* ordered ZnS₀.₄Se₀.₂Te₀.₄(112̄0) (R3m), 4.0 Å slab: N12 calculated smallest direct gap 2.840 eV
* C4H6I2N2Zn (Cmcm), at 8 GPa: RS-DDH calculated smallest direct gap 5.071 eV
* SrPdO₃ (C2/m), at the lattice parameters of BaPdO₃: r2SCAN+D3(BJ)-ATM calculated smallest direct gap 1.962 eV
* InGaSe₃ (P2₁/m), freestanding sheet, 3L: HSE06+D3(BJ) calculated smallest direct gap 1.909 eV
* beta-gallium oxide: PBE0@PBE calculated smallest direct gap 4.739 eV [observed: smallest direct gap 4.9 eV (β, ARPES)]
* ZrSiC₂ (R3m): WC calculated smallest direct gap 0.900 eV
* LaLiCdAs₂ (P3m1), +0.75% (0001) biaxial strain: HSE06 calculated smallest direct gap 1.540 eV, hole mass (harmonic mean over directions) 0.226 m_e, energy relative to the unstrained cell 0.998 meV/atom, mean in-plane stress, positive in tension 0.881 GPa
* ScAg3As2O8 (C2/m), +3% uniaxial strain along [010], other dimensions held: LDA calculated smallest direct gap 1.145 eV
* γ-selenium dioxide, -3% (001) biaxial strain, out-of-plane dimension fixed: r2SCAN calculated smallest direct gap 4.310 eV
* Pb3HgSe2Te2 (P3m1): vdW-DF3-opt1 calculated smallest direct gap 0.562 eV
* bismuth niobate (BiNbO₄) (Cmc2₁): MVS calculated smallest direct gap 3.092 eV [observed: BiNbO4 (P-1): band gap 3.36 eV (powder, diffuse reflectance)]
* ordered Si₀.₃₇₅Ge₀.₆₂₅ (Amm2): PBEsol+SOC (remark: doubtful: the gap is so narrow that the bands may be crossed or inverted) calculated smallest direct gap 0.298 eV
* Pb₃Sn₂S₄Se (R3m), +1.6% (0001) biaxial strain: LAK calculated smallest direct gap 0.562 eV
* ordered Mg₀.₅Cd₀.₅S₀.₂₅Te₀.₇₅ (Cm), at 0.5 GPa: WC calculated smallest direct gap 1.338 eV
* Sr₂CuInO₃Se (P4/nmm), at the lattice parameters of Sr₂CuInO₃S: HSE06 calculated smallest direct gap 1.928 eV [observed: unstrained Sr2CuInO3Se (P4/nmm): band gap 1.88 eV (powder, diffuse reflectance)]
* HfSeH₂ (R3̄m), -3% (0001) biaxial strain, out-of-plane dimension fixed: DD-r2SCANH calculated smallest direct gap 1.663 eV
* ordered Ti₀.₂₅Zr₀.₇₅S₀.₂₅Se₁.₇₅ (P3m1), +1.2% (0001) biaxial strain: rVV10 (remark: doubtful: the gap is so narrow that the bands may be crossed or inverted) calculated smallest direct gap 0.147 eV
* BaCaNH (P6₃mc): HSE06 calculated smallest direct gap 2.785 eV, median energy of the optical transitions 5.689 eV
* chromium disulfide (CrS₂) (Fmm2): HSE06+D3(BJ) calculated smallest direct gap 1.349 eV
* In4GaSb2As3 (Cm), +1% biaxial strain in the (100) plane: HSE06 calculated smallest direct gap 0.154 eV
* In2Se5 (Cc), -2% uniaxial strain along [100]: r2SCANh calculated smallest direct gap 2.140 eV
* InGa₂P₃ (I4̄m2), +1.2% (001) biaxial strain: DD-RSH-CAM calculated smallest direct gap 1.901 eV
* OsRuFe₂P₈ (C2/m), [001] axis strained by +2%, remaining dimensions unchanged: r2SCAN0 calculated smallest direct gap 2.448 eV
* ordered CdS₀.₂₅Se₀.₇₅ (P4̄m2): PBEsol calculated smallest direct gap 0.568 eV
* GeCl₃ (R3̄): HSE06+D3 calculated smallest direct gap 4.885 eV
* calcium zinc oxysulfide (CaZnOS) (P6₃mc): LDA calculated smallest direct gap 2.465 eV [observed: band gap 4.27 eV (powder, diffuse reflectance)]
* ordered Ba₀.₂₅Ca₀.₇₅Se (P4/mmm), at 6 GPa: SG4 calculated smallest direct gap 1.424 eV
* NaLuSe2 (R-3m), (11-20) surface, 10.0 Å film: HSE06 calculated smallest direct gap 2.628 eV
* Mg₂Cd₄S₃Se₃ (P3m1): LDA (remark: doubtful: the cell may not be fully relaxed) calculated smallest direct gap 0.924 eV
* AlBiS (C2/m): HSE06+D3(BJ) calculated smallest direct gap 1.167 eV
* ordered Mg₀.₅Hg₀.₅O (R3̄m), +1% strain applied along the [11̄00] axis: DD-RSH-CAM calculated smallest direct gap 4.669 eV
* ordered PbS₀.₂₅Se₀.₅Te₀.₂₅ (R3m): rev-vdW-DF2 calculated smallest direct gap 1.011 eV